1. Ru₃NiAl₄ [I4/mmm], Pt on the Ni site, 1 out of 4: r2SCAN density of states N(E) averaged over approximately EF ± 0.4 eV 0.410 states/eV per atom
2. BaSr₂RuSb₂O₆ [P3m1], +3% (0001) biaxial strain: HSE06 density of states N(E) averaged over approximately EF ± 0.4 eV 0.235 states/eV per atom
3. HfZr₄TiN₆ [P4mm], Se on the N site (site 6 of 6), 1 out of 24: r2SCAN density of states N(E) averaged over approximately EF ± 0.4 eV 0.357 states/eV per atom
4. ZrTaSe2Te2 [P-3m1], neutral Te interstitial, 24-atom cell: rev-vdW-DF2 density of states N(E) averaged over approximately EF ± 0.4 eV 0.431 states/eV per atom
5. Mn₃Co₄Ga [P4/mmm]: v2-sregTM density of states N(E) averaged over approximately EF ± 0.4 eV 0.621 states/eV per atom, spin polarization ratio near the Fermi energy 74.11 %, max. atomic spin moment ms 2.877 μB
6. ZnNi₂Se₄ [I4₁/amd]: r2SCAN density of states N(E) averaged over approximately EF ± 0.4 eV 0.618 states/eV per atom
7. WIr₃O₈ [R3̄]: SOGGA density of states N(E) averaged over approximately EF ± 0.4 eV 0.327 states/eV per atom
8. Sn3Si2 [Imma], neutral Si vacancy (site 2 of 2), 30-atom cell: r2SCAN density of states N(E) averaged over approximately EF ± 0.4 eV 0.258 states/eV per atom
9. Sc₂C (discandium carbide) [P3̄m1]: v2-sregTM density of states N(E) averaged over approximately EF ± 0.4 eV 0.792 states/eV per atom
10. Sc₂Ni₉Ga [P4/mmm]: PBEsol density of states N(E) averaged over approximately EF ± 0.4 eV 0.967 states/eV per atom, spin polarization ratio near the Fermi energy -21.82 %, max. atomic spin moment ms 0.311 μB
11. CaAg₆In₆ [C2/m], Zn on the Ag site (site 1 of 2), 1 out of 12: r2SCAN density of states N(E) averaged over approximately EF ± 0.4 eV 0.309 states/eV per atom
12. AlB2-type yttrium diboride [P6/mmm], Ir on the Y site, 1 out of 8: LDA density of states N(E) averaged over approximately EF ± 0.4 eV 0.224 states/eV per atom
13. Mg₂Y₂LuIn [P3̄m1]: r²SCAN+D3(BJ)-ATM density of states N(E) averaged over approximately EF ± 0.4 eV 0.698 states/eV per atom, energy of mixing ΔE_mix (reference states: Mg₂Y₃In and Mg₂Lu₃In, both in space group P3̄m1) -4.790 meV/atom
14. AgAuIn₂ [Pmc2₁], superlattice period 1 + 1: LDA density of states N(E) averaged over approximately EF ± 0.4 eV 0.330 states/eV per atom
15. MnRu2As [P4/mmm], spins up-up-down: LDA density of states N(E) averaged over approximately EF ± 0.4 eV 0.772 states/eV per atom, spin polarization ratio near the Fermi energy 6.62 %, max. atomic spin moment ms 3.035 μB
16. MoPt₂Si₃ [Pmc2₁]: HSE06 density of states N(E) averaged over approximately EF ± 0.4 eV 0.158 states/eV per atom
17. MgTi₂O₄ [Cmcm]: LDA density of states N(E) averaged over approximately EF ± 0.4 eV 0.418 states/eV per atom
18. AgCu₃ [P4/mmm], neutral Cu vacancy (next to 4 Ag and 8 Cu), supercell size: 32 atoms: PBEsol density of states N(E) averaged over approximately EF ± 0.4 eV 0.295 states/eV per atom
19. Mo₃VS₈ [Cmcm]: HSE12s density of states N(E) averaged over approximately EF ± 0.4 eV 0.248 states/eV per atom
20. Ta₃MoAu₂ [Amm2]: r2SCAN density of states N(E) averaged over approximately EF ± 0.4 eV 0.597 states/eV per atom, largest normal-mode wavenumber at the simulation cell's Brillouin-zone center 201.4 cm⁻¹
21. TaNbCo4Al6 [I4/mmm], on the lattice of TaNbRh4Al6: PBEsol density of states N(E) averaged over approximately EF ± 0.4 eV 0.573 states/eV per atom, spin polarization ratio near the Fermi energy 7.06 %, max. atomic spin moment ms 0.186 μB
22. cubic Laves phase PuPt₂, neutral Pt vacancy, supercell size: 24 atoms: PBEsol density of states N(E) averaged over approximately EF ± 0.4 eV 2.284 states/eV per atom, spin polarization ratio near the Fermi energy 78.93 %, M_tot per cell 41.62 μB, max. atomic spin moment ms 4.993 μB
23. NbVMo₈Si₆ [C2], neutral Si vacancy (next to 8 Mo, 1 Nb and 1 V), supercell size: 32 atoms: HSE06 density of states N(E) averaged over approximately EF ± 0.4 eV 0.490 states/eV per atom
24. BaIrCu [C2/m]: r2SCAN density of states N(E) averaged over approximately EF ± 0.4 eV 0.454 states/eV per atom
25. V15Co [Cmmm]: PBEsol density of states N(E) averaged over approximately EF ± 0.4 eV 1.402 states/eV per atom, Voigt–Reuss–Hill shear modulus 36.64 GPa, isotropic Young's modulus in the Voigt–Reuss–Hill (VRH) scheme 103.7 GPa, isotropic Poisson ratio (VRH) 0.415, polycrystalline longitudinal sound velocity 6.114 km s⁻¹, speed of sound (shear waves, polycrystal) 2.333 km s⁻¹; vs lab value: V0.9375Co0.0625 (alloy, Im-3m): shear modulus 52.5 GPa (ultrasonic pulse-echo)
26. V₁₂Al₃Ge [Pmmm]: HISS density of states N(E) averaged over approximately EF ± 0.4 eV 0.842 states/eV per atom
27. CaZn₄Si₃ [P4/mmm], neutral Ca vacancy, supercell size: 32 atoms: HSE06 density of states N(E) averaged over approximately EF ± 0.4 eV 0.183 states/eV per atom
28. Al₃InN₂PAs [Pmm2]: r²SCAN+rVV10 density of states N(E) averaged over approximately EF ± 0.4 eV 0.112 states/eV per atom
29. Co₃Cu₂AgSb₆ [R3̄], keeping the Co₃AgPd₂Sb₆ lattice: HSE06 density of states N(E) averaged over approximately EF ± 0.4 eV 0.400 states/eV per atom
30. TaAu [P4/mmm], superlattice period 3 + 3: SCAN density of states N(E) averaged over approximately EF ± 0.4 eV 0.533 states/eV per atom
31. La₄IrO₇ [C2/m], Ba on the La site (8-fold site), 1 out of 12: HSE12s (remark: doubtful: the k-points may have missed a band edge, or a crossing of bands) density of states N(E) averaged over approximately EF ± 0.4 eV 0.082 states/eV per atom
32. La₂RhPt₃Si₄ [C222], Ca on the La site, 1 out of 6: HSE12 density of states N(E) averaged over approximately EF ± 0.4 eV 0.346 states/eV per atom